DFT results

Within r2SCAN, LiMgPdSb (space group F-43m) is found to have an average QTAIM atomic volume of Li of 3.5 Å^3, an average QTAIM atomic volume of Mg of 6.5 Å^3, an average QTAIM atomic volume of Pd of 26.4 Å^3 and an average QTAIM atomic volume of Sb of 32.3 Å^3.

Within HSE06 with spin–orbit coupling, electron carriers in InSe<sub>2</sub> (space group C2/m) is found to have a peak τ-scaled power factor σS²/τ at 300 K under the constraint abs(S) ≥ 100 μV K⁻¹ of 2.0 ×10¹⁰ W/(m K² s) and a peak τ-scaled power factor σS²/τ at 600 K under the constraint abs(S) ≥ 100 μV K⁻¹ of 28 ×10¹⁰ W/(m K² s).

Within r2SCAN, the (110) surface of B<sub>4</sub>Ce<sub>2</sub>Ni<sub>5</sub> (space group C2/m) (B-terminated, with Ni beneath) is found to have an azimuthally averaged tensile surface stress of 1.8 N/m.

When CW (P-6m2) is measured, the bulk modulus is 384 GPa (CW type). hexagonal CW was studied in optB88-vdW, where its incompressibility equals 383 GPa.

Ga<sub>2</sub>O<sub>5</sub>Sr<sub>2</sub> (space group Pbca) was studied in HSE06, where its theoretical min. direct gap equals 4.82 eV.

BaBe2CoF8 (space group C2/m) was studied in HSE06, where its theoretical E<sub>gap</sub> equals 5.21 eV.

Within r2SCAN with HSE06 band edges, the point defect V<sub>Be</sub> in Be<sub>2</sub>Se<sub>3</sub>Zn (space group Cc) (4a site (0.0, 0.25, 0.5), most favorable growth conditions for the defect) is found to have a formation energy with the Fermi level at midgap of 0.33 eV.

Within r2SCAN, CuSn4 (space group I4/mmm) is found to have a mean Bader charge on copper atoms of -0.24 e and a mean Bader charge on tin atoms of 0.06 e.

Within r2SCAN+rVV10 shifted to the HSE06 gap, KLiPbS<sub>2</sub> (space group C2/m) is found to have a refractive index at 589 nm in a direction 39° from the a axis of 2.37, a real part of the refractive index for E ∥ b at 589 nm of 2.41 and a refractive index at 589 nm at 32° to the c axis of 2.44.

SSe<sub>2</sub>Zr<sub>2</sub> (space group C2/c) was studied in r2SCAN, where its V<sub>zz</sub>(Zr) equals 1.73 ×10²¹ V/m², its (V<sub>xx</sub> − V<sub>yy</sub>)/V<sub>zz</sub> at the Zr site equals 0.32, its Zr quadrupolar coupling constant C<sub>Q</sub> (absolute value) equals 7.36 MHz, its highest nuclear quadrupole resonance frequency of zirconium equals 2.17 MHz, its V<sub>zz</sub>(S) equals -1.17 ×10²¹ V/m² and its (V<sub>xx</sub> − V<sub>yy</sub>)/V<sub>zz</sub> at the S site equals 0.16.

Within r2SCAN+rVV10, I<sub>4</sub>LiTl (space group I-4) is found to have a hole eff. mass (ab plane) of 1.6 mₑ and a hole effective mass along [001] of 1.4 mₑ.

PbThMo10Re2Se4S12 (space group P-1) was studied in HSE06, where its theoretical min. direct gap equals 1.48 eV.

Within HSE06 with spin–orbit coupling, free holes in H<sub>6</sub>LaO<sub>6</sub>P<sub>3</sub> (space group P-1) is found to have a maximum PF/τ at 300 K of 5.7 ×10¹⁰ W/(m K² s), a maximum PF/τ at 600 K of 7.9 ×10¹⁰ W/(m K² s) and a maximum PF/τ at 900 K of 7.8 ×10¹⁰ W/(m K² s).

Within r2SCAN with spin–orbit coupling, AlCr<sub>4</sub>CuSe<sub>8</sub> (space group F-43m) is found to have a μ<sub>orb</sub> of Cu (spins ∥ a) of 0.006 μ_B and a μ<sub>orb</sub> of Cr (spins ∥ a) of -0.003 μ_B.

Within r2SCAN, the (010) surface of Mn2GeS4 (space group Pnma) (ending in half a plane of Mn over S) is found to have a magnetic moment within the atomic spheres of the uppermost Mn atoms of 4.15 μ_B.

Within r2SCAN, Y6SbP2Se3 (space group C2/m) is found to have an interband ε<sub>2</sub> at 0.5 eV of 49, an interband ε<sub>2</sub> at 0.75 eV of 18, an interband ε<sub>2</sub> at 1 eV of 10, an interband ε<sub>2</sub> at 1.25 eV of 4.2, an interband ε<sub>2</sub> at 1.5 eV of 2.9 and an interband ε<sub>2</sub> at 2 eV of 2.8.

Within r2SCAN with HSE06 band edges, the point defect Ce<sub>Zn</sub> in ordered Mg<sub>0.125</sub>Zn<sub>0.875</sub>O (space group P3m1) (1b site (1/3, 2/3, 0.5)) (remark: further charges may be stable) is found to have a FWHM at 300 K of the luminescence from hole capture by a centre of charge +1 of 0.46 eV.

HfIrNiZn (space group I-4m2) was studied in r2SCAN, where its (V<sub>xx</sub> − V<sub>yy</sub>)/V<sub>zz</sub> at the Hf site equals 0.00, its V<sub>zz</sub>(Ni) equals -0.63 ×10²¹ V/m² and its (V<sub>xx</sub> − V<sub>yy</sub>)/V<sub>zz</sub> at the Ni site equals 0.00.

As measured, Mg (P63/mmc) has a volume of 23.79 Å³/atom (diffraction). Mg (space group Fm-3m) (no spin) was studied in r2SCAN, where its volume equals 22.7 Å^3/atom.

The point defect N<sub>Ge</sub> in Ca<sub>4</sub>GeN<sub>4</sub> (space group P2<sub>1</sub>/c) (growth conditions giving the lowest defect formation energy) was studied in r2SCAN with HSE06 band edges, where its formation energy with the Fermi level at midgap equals 3.91 eV.

Measurements on O3SiZn (R-3) find a density of 5.253 g/cm³ (ilmenite, X-ray density, powder X-ray diffraction) and a bulk modulus of 216 GPa (ilmenite, static compression XRD). ilmenite-type O<sub>3</sub>SiZn was studied in r2SCAN, where its modulus of rigidity equals 77.0 GPa, its Young's modulus of elasticity equals 206 GPa, its Poisson's ratio ν equals 0.34, its density equals 5.24 g/cm^3, its K equals 210 GPa and its universal elastic anisotropy (A<sub>U</sub>) equals 4.2.

Bi<sub>3</sub>La<sub>2</sub>PtRh<sub>4</sub> (space group P-4m2) was studied in r2SCAN, where its heat of formation equals -0.59 eV atom⁻¹.

Within r2SCAN, Ag<sub>2</sub>Mg<sub>7</sub>Zn<sub>2</sub> (space group Imm2) is found to have a 450 nm reflectance of 85 %, a 550 nm reflectance of 86 %, a 633 nm reflectance of 84 % and a 650 nm reflectance of 84 %.

Within r2SCAN with HSE06 band edges, the point defect La<sub>Hg</sub> in ordered Mg<sub>0.5</sub>Hg<sub>0.5</sub>O (space group R-3m) (assuming phase equilibrium with the bulk decomposition products) (remark: further charges may be stable) is found to have a defect formation energy at the valence band maximum (q = +2) of 2.35 eV and a defect formation energy at the valence band maximum (q = +1) of 2.58 eV.

C<sub>6</sub>H<sub>4</sub>N<sub>2</sub>O<sub>7</sub>U (space group P2<sub>1</sub>2<sub>1</sub>2<sub>1</sub>) was studied in r2SCAN+rVV10, where its V<sub>zz</sub>(U) equals 112 ×10²¹ V/m² and its (V<sub>xx</sub> − V<sub>yy</sub>)/V<sub>zz</sub> at the U site equals 0.17.

The (110) surface of WFePt2 (space group P4/mmm) (7.7 Å film) was studied in r2SCAN, where its surface energy σ equals 2.66 J/m2.

Within HSE06, LiGdF4 (space group I41/a) (on the r2SCAN structure) (remark: on the structure from r²SCAN, of the electrons alone, at long wavelengths) is found to have a RI of 1.49 and an optical birefringence of 0.0340.

The (111) surface of B2 IrY (terminated by half a plane of Ir, with Y beneath) was studied in r2SCAN, where its shift of the outer Ir atoms toward the vacuum, relative to the slab midplane equals -0.42 Å.

Within r2SCAN, K<sub>2</sub>Mg<sub>5</sub>Sn<sub>3</sub> (space group I4/mmm) is found to have a NN Mg–Sn separation of 2.87 Å, a nearest-neighbour Mg–Mg distance of 3.11 Å and a NN K–Mg separation of 3.73 Å.

BiLaPdS<sub>5</sub> (space group Pc) was studied in r2SCAN+rVV10, where its density equals 5.82 g/cm^3, its formation energy with respect to competing phases equals 52 meV atom⁻¹ and its cohesive energy per atom equals 4.36 eV atom⁻¹.

Within r2SCAN, K3AuSn4 (space group Pmmn) is found to have a lattice vibrational free energy at 50 K of 15 meV atom⁻¹, a lattice vibrational free energy at 100 K of 5 meV atom⁻¹, a lattice vibrational free energy at 200 K of -28 meV atom⁻¹, a lattice vibrational free energy at 298 K of -74 meV atom⁻¹, a lattice vibrational free energy at 600 K of -258 meV atom⁻¹ and a lattice vibrational free energy at 1000 K of -562 meV atom⁻¹.

InSiY<sub>2</sub> (space group P2<sub>1</sub>/m) was studied in r2SCAN, where its σ<sub>abs</sub>/V for a small spherical nanoparticle in water at λ = 400–700 nm equals 15 μm²/μm³ and its σ<sub>abs</sub>/V for a small spherical nanoparticle in water at λ = 700–1350 nm equals 7.9 μm²/μm³.